Sr₂Ag₃AuAl₆ (P6̄m2) was studied in PET-OMAD-S (machine-learned potential), where its volume equals 19.6 Å³ per atom. Within r²SCAN, PbBiO(PO₄) (P1̄) is found to have a volume of 15.3 Å³ per atom. Y₄GeAs₂Se (P2/m) was studied in r²SCAN, where its volume equals 24.8 Å³ per atom. Within r²SCAN, strontium hafnate (Cmcm) is found to have a volume of 13.6 Å³ per atom. SrIr2 (P63/mmc) was studied in r²SCAN, where its volume equals 18.9 Å³ per atom. Sc₂STe₂ (R3̄m) was studied in rev-vdW-DF2, where its volume equals 25.2 Å³ per atom. Zn2MoO5 (P21/c) was studied in r²SCAN, where its volume equals 12.8 Å³ per atom. Sn₄CGe₃ (P3m1) was studied in PET-OMat-S (machine-learned potential), where its volume equals 26.4 Å³ per atom. ZnMnS₂ (P4̄m2) was studied in r²SCAN+rVV10, where its volume equals 20.2 Å³ per atom. Within HSE06, scandium digermanide (Cmcm) is found to have a volume of 18.3 Å³ per atom. Y3PSe2 (C2/m) was studied in HSE06, where its volume equals 23.3 Å³ per atom. Within PBEsol, δ-WN (P-6m2) is found to have a volume of 10.1 Å³ per atom. As measured, it has a volume of 10.23 Å³/atom (diffraction). CsAgS (P63/mmc) was studied in PET-OMAD-S (machine-learned potential), where its volume equals 28.0 Å³ per atom. BaEr₂CoO₅ (Immm) was studied in r²SCAN+U, where its volume equals 13.5 Å³ per atom. Measurements on BaEr2CoO5 (Immm) find a volume of 13.67 Å³/atom (diffraction). Within r²SCAN+rVV10, MnSb2S4 (C2/m) is found to have a volume of 25.3 Å³ per atom. In the lab, MnSb2S4 (Pnma) shows a volume of 22.45 Å³/atom (diffraction). Within HSE06, Nb2Al (I4/mmm) is found to have a volume of 17.3 Å³ per atom. Within r²SCANh, pseudowollastonite-type SrGeO3 (C2/c) is found to have a volume of 15.9 Å³ per atom. In experiments on SrGeO3 (C2/c), the volume is 15.91 Å³/atom (293 K, diffraction). Mg₂La₃Ag (P4/mmm) was studied in PET-OMAD-S (machine-learned potential), where its volume equals 28.7 Å³ per atom. Within HSE06+D3, Pb₂Bi₂Te₂Se₃ (P3̄m1) is found to have a volume of 29.4 Å³ per atom. bismuth selenobromide (P2₁/m) was studied in vdW-DF3-opt2, where its volume equals 31.6 Å³ per atom. Na₆(XeO₆)(O₂) (R3̄) was studied in r²SCAN, where its volume equals 13.6 Å³ per atom. Pb₂MgSnTe₄ (R3̄m) was studied in r²SCAN, where its volume equals 32.1 Å³ per atom. Within HSE06, MgTiGe2O7 (C2) is found to have a volume of 11.6 Å³ per atom. ordered In₀.₅Ga₀.₅Sb₂ (C2/m) was studied in r²SCAN+rVV10, where its volume equals 31.0 Å³ per atom. Within SCAN, Pd₂B (P6₃/mmc) is found to have a volume of 12.3 Å³ per atom. When Pd2B (Pnnm) is measured, the volume is 12.47 Å³/atom (diffraction). Cu₄Ni (C2/m) was studied in LDA, where its volume equals 10.6 Å³ per atom. Within r²SCAN, Tc₄Os₃Al (Pmm2) is found to have a volume of 14.1 Å³ per atom. Within MACE-MPA-0 (machine-learned potential), KAlGe (P6̄m2) is found to have a volume of 29.0 Å³ per atom. Within r²SCAN, La₂MnIr₃Sb₄ (P4̄m2) is found to have a volume of 22.3 Å³ per atom. Within vdW-DF3-opt1, Ni₃Sn (P6₃/mmc) (ε_biax = +1.6% in the (0001) plane) is found to have a volume of 12.8 Å³ per atom. In the lab, unstrained Ni3Sn (P63/mmc) shows a volume of 12.89 Å³/atom (diffraction). Within r²SCAN, Pt₅SnSi (P4/mmm) is found to have a volume of 15.9 Å³ per atom. Within PBEsol, ordered Cd₀.₁₂₅Mg₀.₈₇₅S₀.₆₂₅Se₀.₃₇₅ (P3m1) is found to have a volume of 24.1 Å³ per atom.